First-principles data

NbMo3 (Fm-3m) by rev-vdW-DF2 -> softest optical mode frequency at q = 0 (negative if unstable) 214.3 1/cm
Cu2MnHfS4 (Fmm2) by SevenNet-0+D3(BJ) (machine-learned potential) -> highest Gamma-point phonon wavenumber of the calculated cell 365.5 1/cm
RbFeRu2O8 (C2/m) by r²SCAN+U shifted to the HSE06 gap -> nb(589 nm) 2.57, index of refraction at 589 nm for light polarized perpendicular to the ab-plane 2.52, refractive index na at 589 nm 2.73
Pnma ScAlO3(110)/Imm2 SrSi6N8(100) heterostructure by r²SCAN+rVV10 with HSE06 band edges -> valence band step from SrSi6N8 to ScAlO3 -1.39 eV, conduction band step from SrSi6N8 to ScAlO3 0.709 eV
Ge(TeO3)2 (P21/c), interstitial H (H_i) by r²SCAN with HSE06 band edges -> ε(+/0) − Ev 3.61 eV, Ec − ε(+/0) 1.77 eV, ε(0/−) − Ev 3.92 eV, Ec − ε(0/−) 1.45 eV
Pd8ZnAl2 (C2/m) by r²SCAN -> ωp 5.02 eV, root-mean-square Fermi velocity 6.46 ×10⁵ m/s, λ × ρ0 13.5 ×10⁻¹⁶ Ω m², smallest intraband plasma frequency 4.46 eV, plasma frequency along the direction where it is highest 5.63 eV, figure of merit ρλ along the optimal transport axis 11.4 ×10⁻¹⁶ Ω m²
VRu (Cmmm) by HISS -> cell volume per atom 13.1 Å3/atom [experimental value: VRu (Pm-3m): volume = 13.50 Å³/atom (diffraction)]
FeSeO4·H2O (C2/c) by r²SCAN+U -> E_above_hull 40 meV/atom, density ρ 3.63 g/cm^3